{"formula": "Ti2Fe2Rh2GaAl", "sg": "P-4m2", "case": "+2.25% shear, axes [100] and [001]", "xc": "hybrid DFT (HSE06)", "calculated E_gap [eV]": 1.0}
{"formula": "MoIrCo3Ni3", "sg": "P-4m2", "xc": "hybrid DFT (HSE06)", "calculated E_gap [eV]": 0.0}
{"formula": "ordered SnS0.2Te0.8", "sg": "Imm2", "case": "8 GPa", "xc": "DFT (PBEsol)", "calculated E_gap [eV]": 0.0}
{"formula": "Cu3NiTe4", "sg": "P-43m", "case": "lattice fixed to that of Cu3ZnTe4", "xc": "hybrid DFT (HSE06)", "calculated E_gap [eV]": 0.0}
{"formula": "CaIn3", "sg": "Pm-3m", "xc": "DFT (r2SCAN)", "calculated E_gap [eV]": 0.0}
{"formula": "LaZnAl2Sn", "sg": "I4mm", "xc": "hybrid DFT (HSE06)", "calculated E_gap [eV]": 0.0}
{"formula": "cubic antiperovskite Sr3BiN", "xc": "hybrid DFT (HSE06)", "calculated E_gap [eV]": 0.9, "observed": "band gap = 0.89 eV (powder, diffuse reflectance)"}
{"formula": "Ca3Co4P4", "sg": "I-43m", "xc": "hybrid DFT (HSE06)", "calculated E_gap [eV]": 0.0}
{"formula": "Mg3Y3RhAgZn", "sg": "P-6", "xc": "hybrid DFT (HSE06)", "calculated E_gap [eV]": 0.0}
{"formula": "NaBaCdSb", "sg": "P4/nmm", "xc": "DFT-LDA", "calculated E_gap [eV]": 0.0}
{"formula": "InP (indium(III) phosphide)", "case": "lattice parameters and atomic positions from r2SCAN+rVV10", "xc": "G0W0 from HSE06", "calculated E_gap [eV]": 1.6, "observed": "band gap = 1.3 eV (sphalerite)"}
{"formula": "ordered Mg0.5Hg0.5S", "sg": "I-42d", "xc": "GW (G0W0 from r2SCAN)", "calculated E_gap [eV]": 2.5}
{"formula": "NaPdTl2F6(100)", "sg": "I4/mmm", "case": "5.9 Å slab", "xc": "hybrid DFT (HSE06)", "calculated E_gap [eV]": 0.0}
{"formula": "CaAgScS3", "sg": "P21/m", "xc": "hybrid DFT (HSE06)", "calculated E_gap [eV]": 1.6}
{"formula": "Ca3SeO6", "sg": "P21/c", "xc": "hybrid DFT (HSE06)", "calculated E_gap [eV]": 4.8}
{"formula": "Tl2VBr5", "sg": "Cmcm", "xc": "hybrid DFT (HSE06)", "calculated E_gap [eV]": 2.2}
{"formula": "Cs2LiBiF6", "sg": "Fm-3m", "xc": "hybrid DFT (HSE06)", "calculated E_gap [eV]": 6.3}
{"formula": "ScPt5In2", "sg": "I4/mmm", "xc": "r2SCAN-L", "calculated E_gap [eV]": 0.0}
{"formula": "ThNpS2", "sg": "R-3m", "xc": "hybrid DFT (HSE06)", "calculated E_gap [eV]": 0.0}
{"formula": "ordered Ga0.5Al0.5As", "sg": "P3m1", "case": "+0.5% (0001) biaxial strain", "xc": "DD-RSH-CAM", "calculated E_gap [eV]": 1.5}
{"formula": "ordered Sn0.5625Si0.4375", "sg": "P3m1", "case": "2 GPa", "xc": "hybrid DFT (HSE06)", "calculated E_gap [eV]": 0.0}
{"formula": "Sr2InSn4", "sg": "P21/m", "xc": "hybrid DFT (HSE06)", "calculated E_gap [eV]": 0.0}
{"formula": "Ta4BTe8", "sg": "Pbam", "xc": "hybrid DFT (HSE06)", "calculated E_gap [eV]": 0.0}
{"formula": "CsRb3Tl2Br6", "sg": "C2/m", "xc": "hybrid DFT (HSE06)", "calculated E_gap [eV]": 4.5}